Task: estimate the DFT (r2SCAN) result for CoIr [Cm, No. 8].
Answer: saturation magnetization 1.09 T and DOS spin polarization at EF -19 %

Q: What does DFT (r2SCAN) give for Ce3Re2N6 [I4/mmm, No. 139]?
A: The saturation magnetization is 0.11 T and the DOS spin polarization at EF is 68 %.

Q: What does DFT (r2SCAN) give for TiIrSn [F-43m, No. 216]?
A: The saturation magnetization is 0.19 T and the DOS spin polarization at EF is -71 %.

Q: What does r²SCAN+U give for SrCr2(P2O7)2 [P-1]?
A: The saturation magnetization is 0.28 T.

Q: What does DFT (r2SCAN) give for Ni2PdPt [Cmmm, No. 65]?
A: The saturation magnetization is 0.55 T and the DOS spin polarization at EF is -61 %.

Q: What does DFT (r2SCAN) give for Y2Fe2In [Cmmm, No. 65]?
A: The saturation magnetization is 0.43 T and the DOS spin polarization at EF is -30 %.

Task: estimate the DFT (r2SCAN) result for Ni5PdSe8 [F-43m, No. 216].
Answer: saturation magnetization 0.043 T and DOS spin polarization at EF 44 %

Task: estimate the DFT (r2SCAN) result for CsRbF3 [Cm, No. 8].
Answer: saturation magnetization 0.10 T

Task: estimate the r²SCAN+rVV10 result for Sr6Bi2PS [P21/c, No. 14].
Answer: saturation magnetization 0.032 T and DOS spin polarization at EF 92 %

Q: What does r²SCAN+rVV10 give for NaYPuBr6 [P-31c]?
A: The saturation magnetization is 0.24 T.

Task: estimate the r²SCAN+U result for Na3CeY2O6 [C2/m, No. 12].
Answer: saturation magnetization 0.067 T

Q: What does DFT (r2SCAN) give for Mg2MnNi3 [P63/mmc, No. 194]?
A: The saturation magnetization is 0.58 T and the DOS spin polarization at EF is -20 %.

Q: What does DFT (r2SCAN) give for NpCr2Si2 [I4/mmm, No. 139]?
A: The saturation magnetization is 0.49 T.

Task: estimate the DFT (r2SCAN) result for Y4AlBi [F-43m, No. 216].
Answer: saturation magnetization 0.045 T and DOS spin polarization at EF -37 %

Q: What does DFT (r2SCAN) give for Hf2Ni3Rh3 [Pmmm, No. 47]?
A: The saturation magnetization is 0.19 T and the DOS spin polarization at EF is -41 %.

Task: estimate the DFT (r2SCAN) result for ZnInF6 [R-3].
Answer: saturation magnetization 0.11 T and DOS spin polarization at EF -100 %

Task: estimate the DFT (r2SCAN) result for La11Ni4Zn9 [Cmmm, No. 65].
Answer: saturation magnetization 0.012 T and DOS spin polarization at EF 4 %

Task: estimate the r²SCAN+rVV10 result for ZnPt3O8 [R-3m, No. 166].
Answer: saturation magnetization 0.17 T and DOS spin polarization at EF -100 %

Q: What does DFT (r2SCAN) give for Co3GaC [Pm-3m, No. 221]?
A: The saturation magnetization is 0.65 T and the DOS spin polarization at EF is -2 %.

Q: What does DFT (r2SCAN) give for Sc6CrBi2 [P-62m, No. 189]?
A: The saturation magnetization is 0.049 T and the DOS spin polarization at EF is 34 %.

Q: What does DFT (r2SCAN) give for Mn4Co8Ga3As [R-3m]?
A: The saturation magnetization is 1.19 T and the DOS spin polarization at EF is 47 %.

Q: What does DFT (r2SCAN) give for Hf3V4Fe2 [P-1, No. 2]?
A: The saturation magnetization is 0.013 T and the DOS spin polarization at EF is 28 %.

Task: estimate the DFT (r2SCAN) result for LaZr2Sn [Cmcm, No. 63].
Answer: saturation magnetization 0.054 T and DOS spin polarization at EF 8 %

Experimentally, Ni0.5Pt0.5 (alloy, Fm-3m) has a saturation moment per atom of 0.22 μB (average moment per atom).
Q: What does DFT (r2SCAN) give for L10 NiPt [P4/mmm, No. 123]?
A: The saturation magnetization is 0.57 T and the DOS spin polarization at EF is -61 %.

Q: What does DFT (r2SCAN) give for TiNb [P21/m, No. 11]?
A: The saturation magnetization is 0.011 T and the DOS spin polarization at EF is 1 %.

Q: What does DFT (r2SCAN) give for Gd2Rh5B4 [Fmmm, No. 69]?
A: The saturation magnetization is 1.14 T and the DOS spin polarization at EF is 37 %.

Q: What does r²SCAN+rVV10 give for RbNaNpBr6 [P-31c, No. 163]?
A: The saturation magnetization is 0.10 T.

Q: What does DFT (r2SCAN) give for Sc6Mn2Ga [Immm]?
A: The saturation magnetization is 0.25 T and the DOS spin polarization at EF is -22 %.

Q: What does DFT (r2SCAN) give for Nb2CoPt9 [P4/mmm, No. 123]?
A: The saturation magnetization is 0.024 T and the DOS spin polarization at EF is 31 %.

Task: estimate the DFT (r2SCAN) result for MgRh2PtB [P4/mmm, No. 123].
Answer: saturation magnetization 0.067 T and DOS spin polarization at EF 3 %

Task: estimate the r²SCAN+rVV10 result for C10H22I2N10NiS2 [P-1, No. 2].
Answer: saturation magnetization 0.045 T

Task: estimate the r²SCAN+U result for CdV2(P2O7)2 [P-1, No. 2].
Answer: saturation magnetization 0.19 T